Calculated properties

ordered Mg₀.₈Zn₀.₂O (space group No. 12), H at an interstitial site, in the growth environment that most promotes this defect by r2SCAN with HSE06 band edges -> defect formation energy at mid-gap 2.06 eV
CaSnF6 (space group P312) by r2SCAN meta-GGA -> fluorine electric field gradient (Vzz) 11.6 ×10²¹ V/m², ηQ(F) 0.09
MgO₆Pb₂W (space group No. 205), gap: HSE06, wavelength: 193, period: 100, width: 30, height: 150 by an index that was given by hand (remark: with an index that was given by hand) -> wire-grid polarizer extinction ratio at 193 nm 45.0 dB, wire-grid polarizer transmittance at 193 nm 27 %, real part of the film's complex refractive index at 193 nm 2.19, film k at 193 nm 1.23
W3Cr5 (space group P4/mmm) by mBEEF -> DOS within ~0.2 eV of EF 0.564 states/eV per atom
Br₆Cu₂V (space group No. 15) by r2SCAN+U+rVV10 -> mean Bader effective charge QB of Cu 0.67 e, mean Bader effective charge QB of V 1.63 e, mean Bader effective charge QB of Br -0.49 e
Pd5TlAs (space group P4/mmm) by r2SCAN meta-GGA -> crystal density 11.66 g/cc, E_compound − E_competing phases -56 meV atom⁻¹, cohesive energy (E_coh) 4.01 eV per atom, DOS(EF) 0.15 per eV per atom
Ni₂Pd₅ (space group No. 139) by r2SCAN meta-GGA -> incompressibility 190 GPa
ClCoHO (space group No. 186), magnetic configuration: parallel by HSE06 hybrid DFT -> largest local spin magnetic moment μ_spin 2.574 Bohr magnetons
PbSe₂ (space group No. 58) by HLE16 -> median optical transition energy 4.212 eV
CaIn₂Se₄ (space group No. 97) by r2SCAN+rVV10 -> me* 0.34 m₀
GaTe₄V₂ (space group No. 12) by r2SCAN+rVV10 -> density of states at the Fermi energy 0.34 per eV per atom
Br₈FTc₂ (space group No. 2) by r2SCAN+rVV10 -> magnetic moment at the Tc site 1.53 Bohr magnetons, magnetic moment at the F site 0.09 Bohr magnetons
In₂Si₂O₇(110) on top of monoclinic ZrO₂(110) by r2SCAN+rVV10 with HSE06 band edges -> valence-band edge of In₂Si₂O₇ above that of ZrO₂ -0.637 eV, conduction-band edge of In₂Si₂O₇ above that of ZrO₂ -1.06 eV
Cs2MnI6 (space group Fm-3m) by r2SCAN meta-GGA -> theoretical band gap 0.00 eV
Al₂GaN₃ (space group No. 186), P = 16 GPa by r2SCAN meta-GGA -> softest optical mode frequency at q = 0 (negative if unstable) 89.88 1/cm, Tr(κL)/3 at 300 K 206.3 W/(m K), phonon thermal conductivity perpendicular to the c-axis at 300 K 250.2 W/(m K), lattice thermal conductivity κL along c at 300 K 118.7 W/(m K), average lattice thermal conductivity of the isotopically pure crystal at 300 K 219.8 W/(m K)
Hf2CoSi2 (space group C2/m) by r2SCAN meta-GGA -> density of states at the Fermi energy 0.33 per eV per atom
crystalline W₃Al/a-Al₂O₃ gate stack, with 2 interfacial O atoms per nm² by r2SCAN with HSE06 band edges (remark: a learned potential made the glass; doubtful) -> hole Schottky barrier 4.089 eV
Cs₅Te₃ (space group No. 87) by HSEsol, of the electrons alone, at long wavelengths -> optical anisotropy Δn 0.082, refractive index (RI) 2.039
Mg4Ag2In5 (space group P2/m) by r2SCAN meta-GGA -> product of resistivity and electron mean free path along the least favourable axis 15.9 ×10⁻¹⁶ Ω m²
L12 Al₃Zr, P = 6 GPa by HSE06 hybrid DFT -> volume per atom 16.2 Å³ per atom [experiment: Al3Zr (I4/mmm) at ambient pressure: volume 17.28 Å³/atom (diffraction)]
Ca2Pt3Al (space group R-3m) by r2SCAN meta-GGA -> shear elastic modulus 56.7 GPa, E 148 GPa, ν 0.30, crystal density 10.4 g/cc, K 125 GPa, universal anisotropy 0.79
C₇GaSi₄V₂₀ (space group No. 35) by r2SCAN meta-GGA -> formation enthalpy -0.53 eV per atom
CaMnNiP2 (space group I-4m2) by HSE06 hybrid DFT -> DOS within ~0.2 eV of EF 0.252 states/eV per atom
Li₈MnO₆ (space group No. 148) by r2SCAN+U -> effective density of states at the valence band edge at 300 K 1.8e+20 cm⁻³, valence-band separation Ev1 − Ev2 within the VBM spin channel 0.09 eV, E_VBM − E_VBM(opposite spin) 0.03 eV